First-principles data

Formula	Symmetry	Case	lab value	Functional	Remark	Result
LaGa4	I4/mmm, No. 139	-	-	DFT (r2SCAN)	-	elastic stiffness constant C11 77.9 GPa; elastic stiffness constant C12 73.4 GPa; elastic stiffness constant C13 59.4 GPa; elastic stiffness constant C33 120 GPa; elastic stiffness constant C44 53.4 GPa; elastic stiffness constant C66 33.6 GPa
Bi3GaS3Te2Se	Pm, No. 6	-	-	rev-vdW-DF2	-	formation energy -0.4 eV per atom
Pt2Si(100) (I4/mmm)/CuFeO2(01-12) (R-3m) stack	-	-	-	r2SCAN+rVV10	this method failed a lab check: work of separation	ideal work of separation (W_sep) 1.32 J/m2
C10H6Cu3N16O4	P21/c, No. 14	-	-	hybrid DFT (HSE06)	-	maximum absolute local magnetic moment on Cu (atomic-sphere integration) 0.70 Bohr magnetons
SrMg8Zn4	I4/mmm, No. 139	-	-	DFT (r2SCAN)	-	free-carrier plasma energy without interband screening 5.13 eV; minimum principal-axis bare plasma energy ħω_p,min 4.63 eV; energy of the lowest-lying plasmon 11.29 eV; −ε′/ε″ (633 nm) 1.3; solar absorptance of an opaque sample 20 %; VLT (10 nm film) 20 %
Cu2MgSiS4	Pmn21, No. 31	Li at the Mg position (Li(Mg)), in the growth that favours it most	-	r2SCAN with HSE06 band edges	-	formation energy for E_F in the middle of the band gap -0.49 eV
Co2Ir	Cmcm, No. 63	-	-	DFT (r2SCAN)	-	Fermi-level density of states 0.86 per eV per atom
Pm-3m SrTiO3(110) on Ia-3 Y2O3(110)	-	-	-	r2SCAN+rVV10 with HSE06 band edges	-	band offset VBM(SrTiO3) − VBM(Y2O3) 0.170 eV; band offset CBM(SrTiO3) − CBM(Y2O3) -2.17 eV
CaIr2Ge2	I4/mmm	-	-	DFT (r2SCAN)	-	L* value 72; CIE 1976 a* coordinate -3; CIE 1976 b* coordinate 9; chroma C* 9
V2CdBr6	-	ultrathin sheet	-	DFT-LDA	-	maximum local spin moment 2.770 Bohr magnetons
PdAu3	Pmmn, No. 59	-	-	DFT (r2SCAN)	-	palladium 4d density of states at the Fermi energy per eV per palladium atom 0.30; gold 5d density of states at the Fermi energy per eV per gold atom 0.088
SnSe2	Pbcn, No. 60	-	SnSe2 (P-3m1): volume = 25.73 Å³/atom (diffraction)	DFT (PBEsol)	-	atomic volume 26 Å³ per atom
TiNbV	P4/nmm, No. 129	-	-	DFT (r2SCAN)	The state that began with all its spins parallel has moments of quite other sizes, and lies 88 meV per spin above this order in r2SCAN, which is far less than in the model. So its spins don't follow the model, and none of these values can be relied on	T_CW -2040 K
BiMgNi2O6	R3, No. 146	-	-	r2SCAN+rVV10, harmonic	-	lowest zone-center optical phonon frequency from r2SCAN (imaginary modes shown as negative) 153 cm-1; ω_max(Γ) (r2SCAN, no LO-TO splitting) 590 cm-1; min. cell-doubling phonon freq. (r2SCAN, imaginary as negative) 86 cm-1; frequency of the most unstable phonon mode from r2SCAN (negative, or 0 if all modes are stable) 0 cm-1; ω_max (r2SCAN) 591 cm-1; r²SCAN mean phonon frequency 349 cm-1
Zn4SSeTe2	I-4, No. 82	O at the Se position (O(Se)), 1 in 4	-	hybrid DFT (HSE06)	-	calculated largest spacing between adjacent energy levels near the Fermi level 1.869 eV; calculated E_LUMO − E_HOMO 1.869 eV
YbPdAl2	Cmcm, No. 63	-	-	DFT (r2SCAN)	-	spectral width of the indefinite-permittivity range 0.00 eV; mean imaginary part of the interband dielectric function from 800 to 2500 nm 42
La6MgZn5	Immm	-	-	DFT (r2SCAN)	-	calculated bandgap 0.0 eV
NbMoIr6	P-6m2, No. 187	+2.4% uniaxial strain along [1-100]	-	DFT (r2SCAN)	-	calculated bandgap 0.0 eV
Na2HfTe3O12	R-3m, No. 166	-	-	DFT (r2SCAN)	-	average Bader volume per Na atom 9.8 Å³; average Bader volume per Hf atom 9.9 Å³; average Bader volume per Te atom 8.3 Å³; average Bader volume per O atom 15.7 Å³
CsMgAuSe2	Cmme, No. 67	-	-	DFT (r2SCAN)	-	lowest ω_opt(Γ) (< 0 if imaginary) 32.76 cm-1; ε_∞ (isotropic average) 4.658; polarization-averaged long-wavelength refractive index 2.158
LiBa3Sc2InSb2O5	I-4m2, No. 119	-	-	r2SCANh	-	calculated bandgap 1.6 eV
LaAg3P2S8	C2/c, No. 15	H interstitial (H(i)), in the growth that favours it most	-	r2SCAN with HSE06 band edges	-	formation energy for E_F in the middle of the band gap 1.64 eV
La3RhCu2In3	P-62m, No. 189	-	-	DFT (r2SCAN)	-	Fermi-level density of states 0.81 per eV per atom
La6CoNiIn2	P-1, No. 2	-	-	DFT (r2SCAN)	-	magnetic moment 0.0 μB per atom